Computed values

| Crystal | Symmetry | Case | Functional | Calculated min. direct gap [eV] | experiment |
|---|---|---|---|---|---|
| triclinic ordered Si$_{0.5}$Ge$_{0.5}$O$_2$ | P1, triclinic | - | DFT-HSE06 | 6.455 | - |
| tetragonal Cs$_2$SnCl$_4$Br$_2$ | I4/mmm, tetragonal | - | DFT (LDA) | 2.009 | - |
| monoclinic Cu$_2$SiSe$_3$ | P2$_1$/c, monoclinic | -0.75% biaxial strain in the (001) plane | DFT-HSE06 | 2.022 | - |
| trigonal Ca$_3$ZrTi$_2$O$_9$ | P$\bar{3}$m1, trigonal | - | DD-RSH-CAM | 5.115 | - |
| stibnite Sb2S3 | Pnma | - | PBEsol0 | 2.720 | smallest direct gap = 1.72 eV (single crystal, optical absorption) |
| orthorhombic Al$_2$NP | Pmn2$_1$, orthorhombic | at 6 GPa | DFT-r2SCAN | 0.763 | - |
| monoclinic Tl$_2$Cu$_2$HfSe$_4$ (010) surface | C2/m, monoclinic | 3.8 Å film | DFT-HSE06 | 2.084 | - |
| GeBiSbTe₄ | - | atomically thin sheet | HLE17 | 0.627 | - |
| monoclinic C$_{18}$Br$_2$F$_{10}$N$_2$S$_2$ | P2$_1$/c, monoclinic | at 2 GPa | HSE12 | 3.232 | - |
| trigonal CaZrWO$_6$ | P312, trigonal | - | BEEF-vdW | 3.560 | - |
| alpha-SnS | Pnma | at 1.5 GPa | r2SCAN50 | 3.343 | SnS (orthorhombic, Pnma) at ambient pressure: smallest direct gap = 1.3 eV (approximate) |
| tetragonal HfZrSi$_2$O$_8$ | I$\bar{4}$, tetragonal | -2.4% biaxial strain in the (001) plane | WC | 4.576 | - |
| Ag2InGaTe4 | I-4 | - | GW (G₀W₀@HSE06) | 1.344 | AgGa0.5In0.5Te2 (alloy, I-42d): band gap = 1.16 eV (film, 295 K, optical absorption edge) |
| monoclinic Y$_6$ScInN$_8$ | P2/m, monoclinic | +0.8% uniaxial strain along [100] | SCAN | 0.900 | - |
| tetragonal ordered In$_{0.5}$Al$_{0.5}$Sb | P$\bar{4}$m2, tetragonal | +1% biaxial strain in the (001) plane | DFT-HSE06 | 1.109 | - |
| Rb2LaYO4 | P2/m | on the lattice of K2LaYO4 | DFT-r2SCAN | 3.522 | - |